Calculated properties

[PET-OMAD-S (machine-learned potential)] Sr2CaO3 [No. 164]: softest optical mode frequency at q = 0 (negative if unstable) = 95.32 cm⁻¹, isotropically averaged linear thermal expansion coefficient (TEC) at room temperature = 14.52 10⁻⁶/K, in-plane (⊥ c) coefficient of linear thermal expansion at room temperature = 11.63 10⁻⁶/K, linear expansion coefficient α∥c at room temperature = 20.29 10⁻⁶/K, heat-capacity-weighted average of the mode Grüneisen parameters at room temperature = 1.760, Cp(300 K) = 136.32 J/(mol K)
[PET-OMAD-S (machine-learned potential)] BaSrAuBi [F-43m]: softest optical mode frequency at q = 0 (negative if unstable) = 33.91 cm⁻¹, isotropically averaged linear thermal expansion coefficient (TEC) at room temperature = 25.15 10⁻⁶/K, heat-capacity-weighted average of the mode Grüneisen parameters at room temperature = 2.134, Cp(300 K) = 103.52 J/(mol K), entropy S at T = 298.15 K = 227.64 J/(mol K)
[DFT-r2SCAN] MgIn3 [No. 221]: softest optical mode frequency at q = 0 (negative if unstable) = 61.05 cm⁻¹, isotropically averaged linear thermal expansion coefficient (TEC) at room temperature = 27.46 10⁻⁶/K, heat-capacity-weighted average of the mode Grüneisen parameters at room temperature = 2.210, Cp(300 K) = 104.36 J/(mol K), entropy S at T = 298.15 K = 197.28 J/(mol K)
[DFT-PBEsol] ZrCu2In [Fm-3m]: softest optical mode frequency at q = 0 (negative if unstable) = 135.3 cm⁻¹, isotropically averaged linear thermal expansion coefficient (TEC) at room temperature = 12.20 10⁻⁶/K, heat-capacity-weighted average of the mode Grüneisen parameters at room temperature = 1.932, Cp(300 K) = 98.76 J/(mol K), entropy S at T = 298.15 K = 149.56 J/(mol K)
[PET-OMAD-S (machine-learned potential)] Ca2CdO3 [No. 164]: softest optical mode frequency at q = 0 (negative if unstable) = 110.8 cm⁻¹, isotropically averaged linear thermal expansion coefficient (TEC) at room temperature = 12.66 10⁻⁶/K, in-plane (⊥ c) coefficient of linear thermal expansion at room temperature = 8.750 10⁻⁶/K, linear expansion coefficient α∥c at room temperature = 20.47 10⁻⁶/K, heat-capacity-weighted average of the mode Grüneisen parameters at room temperature = 1.670, Cp(300 K) = 131.64 J/(mol K)
[PET-OMAD-S (machine-learned potential)] PtCu [Pmmn]: softest optical mode frequency at q = 0 (negative if unstable) = 94.28 cm⁻¹, isotropically averaged linear thermal expansion coefficient (TEC) at room temperature = 12.41 10⁻⁶/K, heat-capacity-weighted average of the mode Grüneisen parameters at room temperature = 2.586, Cp(300 K) = 49.24 J/(mol K), entropy S at T = 298.15 K = 74.30 J/(mol K)
[DFT-r2SCAN] Ti6InSn [Pm-3]: softest optical mode frequency at q = 0 (negative if unstable) = 97.81 cm⁻¹, isotropically averaged linear thermal expansion coefficient (TEC) at room temperature = 9.464 10⁻⁶/K, heat-capacity-weighted average of the mode Grüneisen parameters at room temperature = 1.491, Cp(300 K) = 197.52 J/(mol K), entropy S at T = 298.15 K = 257.60 J/(mol K)
[DFT-PBEsol] Ru: softest optical mode frequency at q = 0 (negative if unstable) = 196.2 cm⁻¹, isotropically averaged linear thermal expansion coefficient (TEC) at room temperature = 5.826 10⁻⁶/K, in-plane (⊥ c) coefficient of linear thermal expansion at room temperature = 5.247 10⁻⁶/K, linear expansion coefficient α∥c at room temperature = 6.983 10⁻⁶/K, heat-capacity-weighted average of the mode Grüneisen parameters at room temperature = 2.089, Cp(300 K) = 23.78 J/(mol K); vs experimental value: linear thermal expansion coefficient = 6.4 10⁻⁶/K (polycrystal, 298 K, CRC Handbook value), linear thermal expansion coefficient = 6.7 10⁻⁶/K (hcp, in the basal plane, 300 K), linear thermal expansion coefficient = 8.8 10⁻⁶/K (hexagonal, along c, 323 K), heat capacity = 23.3 J/(mol K) (cph, 273 K)
[DFT-PBEsol] ZrSiC2 [P63mc]: softest optical mode frequency at q = 0 (negative if unstable) = 41.94 cm⁻¹, isotropically averaged linear thermal expansion coefficient (TEC) at room temperature = 2.653 10⁻⁶/K, in-plane (⊥ c) coefficient of linear thermal expansion at room temperature = 5.154 10⁻⁶/K, linear expansion coefficient α∥c at room temperature = -2.349 10⁻⁶/K, heat-capacity-weighted average of the mode Grüneisen parameters at room temperature = 0.611, Cp(300 K) = 68.68 J/(mol K)
[DFT-r2SCAN] Pt2Al [No. 225]: softest optical mode frequency at q = 0 (negative if unstable) = 159.9 cm⁻¹, isotropically averaged linear thermal expansion coefficient (TEC) at room temperature = 8.126 10⁻⁶/K, heat-capacity-weighted average of the mode Grüneisen parameters at room temperature = 1.952, Cp(300 K) = 69.90 J/(mol K), entropy S at T = 298.15 K = 98.58 J/(mol K)
[DFT-PBEsol] CaMg3O4 [No. 65]: softest optical mode frequency at q = 0 (negative if unstable) = 205.4 cm⁻¹, isotropically averaged linear thermal expansion coefficient (TEC) at room temperature = 12.15 10⁻⁶/K, heat-capacity-weighted average of the mode Grüneisen parameters at room temperature = 1.699, Cp(300 K) = 159.36 J/(mol K), entropy S at T = 298.15 K = 128.72 J/(mol K)
[DFT-PBEsol] BaTe [P63/mmc]: softest optical mode frequency at q = 0 (negative if unstable) = 68.01 cm⁻¹, isotropically averaged linear thermal expansion coefficient (TEC) at room temperature = 15.65 10⁻⁶/K, in-plane (⊥ c) coefficient of linear thermal expansion at room temperature = 15.92 10⁻⁶/K, linear expansion coefficient α∥c at room temperature = 15.11 10⁻⁶/K, heat-capacity-weighted average of the mode Grüneisen parameters at room temperature = 1.458, Cp(300 K) = 50.22 J/(mol K)
[PET-OMAD-S (machine-learned potential)] Ca6Mg2N [No. 225]: softest optical mode frequency at q = 0 (negative if unstable) = 59.92 cm⁻¹, isotropically averaged linear thermal expansion coefficient (TEC) at room temperature = 12.32 10⁻⁶/K, heat-capacity-weighted average of the mode Grüneisen parameters at room temperature = 0.707, Cp(300 K) = 212.85 J/(mol K), entropy S at T = 298.15 K = 303.30 J/(mol K)
[DFT-r2SCAN] hydrophilite (CaCl2): softest optical mode frequency at q = 0 (negative if unstable) = 47.41 cm⁻¹, isotropically averaged linear thermal expansion coefficient (TEC) at room temperature = 19.10 10⁻⁶/K, heat-capacity-weighted average of the mode Grüneisen parameters at room temperature = 0.999, Cp(300 K) = 71.91 J/(mol K), entropy S at T = 298.15 K = 108.45 J/(mol K); vs experimental value: linear thermal expansion coefficient = 22.3 10⁻⁶/K (300 to 463 K), heat capacity = 72.63 J/(mol K) (298 K), standard entropy = 105 J/(mol K) (298 K)
[DFT-r2SCAN] Hf2Nb2CN3 [No. 47]: softest optical mode frequency at q = 0 (negative if unstable) = 103.5 cm⁻¹, isotropically averaged linear thermal expansion coefficient (TEC) at room temperature = 5.909 10⁻⁶/K, heat-capacity-weighted average of the mode Grüneisen parameters at room temperature = 1.773, Cp(300 K) = 159.76 J/(mol K), entropy S at T = 298.15 K = 172.56 J/(mol K)
[DFT-PBEsol] Pt2SSe [No. 115]: softest optical mode frequency at q = 0 (negative if unstable) = 97.47 cm⁻¹, isotropically averaged linear thermal expansion coefficient (TEC) at room temperature = 3.315 10⁻⁶/K, in-plane (⊥ c) coefficient of linear thermal expansion at room temperature = 1.481 10⁻⁶/K, linear expansion coefficient α∥c at room temperature = 6.983 10⁻⁶/K, heat-capacity-weighted average of the mode Grüneisen parameters at room temperature = 0.643, Cp(300 K) = 90.16 J/(mol K)
[DFT-r2SCAN] hcp Ir [P63/mmc]: softest optical mode frequency at q = 0 (negative if unstable) = 123.7 cm⁻¹, isotropically averaged linear thermal expansion coefficient (TEC) at room temperature = 6.952 10⁻⁶/K, in-plane (⊥ c) coefficient of linear thermal expansion at room temperature = 6.897 10⁻⁶/K, linear expansion coefficient α∥c at room temperature = 7.061 10⁻⁶/K, heat-capacity-weighted average of the mode Grüneisen parameters at room temperature = 2.725, Cp(300 K) = 25.27 J/(mol K); vs experimental value: Ir (Fm-3m): linear thermal expansion coefficient = 6.7 10⁻⁶/K (293 to 473 K), linear thermal expansion coefficient = 6.4 10⁻⁶/K (298 K), heat capacity = 25 J/(mol K) (293 K); Ir (close-packed, Fm-3m): Grüneisen parameter = 2.4; Ir (fcc, Fm-3m): linear thermal expansion coefficient = 6.5 10⁻⁶/K (293 to 373 K)
[DFT-PBEsol] α-CuInSe2: softest optical mode frequency at q = 0 (negative if unstable) = 55.03 cm⁻¹, isotropically averaged linear thermal expansion coefficient (TEC) at room temperature = 6.584 10⁻⁶/K, heat-capacity-weighted average of the mode Grüneisen parameters at room temperature = 0.759, Cp(300 K) = 95.96 J/(mol K), entropy S at T = 298.15 K = 158.72 J/(mol K); vs experimental value: linear thermal expansion coefficient = 6.6 10⁻⁶/K (chalcopyrite, 300 K), standard entropy = 158.2 J/(mol K) (298.15 K, adiabatic calorimetry)
[PET-OMAD-S (machine-learned potential)] Ba2CaS3 [No. 164]: softest optical mode frequency at q = 0 (negative if unstable) = 67.22 cm⁻¹, isotropically averaged linear thermal expansion coefficient (TEC) at room temperature = 14.03 10⁻⁶/K, in-plane (⊥ c) coefficient of linear thermal expansion at room temperature = 20.49 10⁻⁶/K, linear expansion coefficient α∥c at room temperature = 1.125 10⁻⁶/K, heat-capacity-weighted average of the mode Grüneisen parameters at room temperature = 1.462, Cp(300 K) = 145.50 J/(mol K)
[DFT (LDA)] fluorite-type PtSn2 [No. 225]: softest optical mode frequency at q = 0 (negative if unstable) = 132.8 cm⁻¹, isotropically averaged linear thermal expansion coefficient (TEC) at room temperature = 11.12 10⁻⁶/K, heat-capacity-weighted average of the mode Grüneisen parameters at room temperature = 2.067, Cp(300 K) = 75.00 J/(mol K), entropy S at T = 298.15 K = 126.93 J/(mol K)
[DFT-PBEsol] TaRhNi2 [No. 123]: softest optical mode frequency at q = 0 (negative if unstable) = 127.5 cm⁻¹, isotropically averaged linear thermal expansion coefficient (TEC) at room temperature = 8.175 10⁻⁶/K, heat-capacity-weighted average of the mode Grüneisen parameters at room temperature = 2.063, Cp(300 K) = 95.64 J/(mol K), entropy S at T = 298.15 K = 123.12 J/(mol K)
[DFT-PBEsol] SrAl2Sb2 [No. 166]: softest optical mode frequency at q = 0 (negative if unstable) = 64.68 cm⁻¹, isotropically averaged linear thermal expansion coefficient (TEC) at room temperature = 9.366 10⁻⁶/K, heat-capacity-weighted average of the mode Grüneisen parameters at room temperature = 0.981, Cp(300 K) = 118.20 J/(mol K), entropy S at T = 298.15 K = 184.20 J/(mol K)
[DFT-PBEsol] Ca3SnSe4 [No. 65]: softest optical mode frequency at q = 0 (negative if unstable) = 62.51 cm⁻¹, one-third of the trace of the high-frequency dielectric tensor = 7.655, isotropically averaged linear thermal expansion coefficient (TEC) at room temperature = 15.47 10⁻⁶/K, heat-capacity-weighted average of the mode Grüneisen parameters at room temperature = 1.590, Cp(300 K) = 196.32 J/(mol K), entropy S at T = 298.15 K = 304.32 J/(mol K)
[DFT-r2SCAN] InAlBP3 [Cm]: softest optical mode frequency at q = 0 (negative if unstable) = 99.41 cm⁻¹, isotropically averaged linear thermal expansion coefficient (TEC) at room temperature = 4.485 10⁻⁶/K, heat-capacity-weighted average of the mode Grüneisen parameters at room temperature = 0.722, Cp(300 K) = 120.00 J/(mol K), entropy S at T = 298.15 K = 127.20 J/(mol K)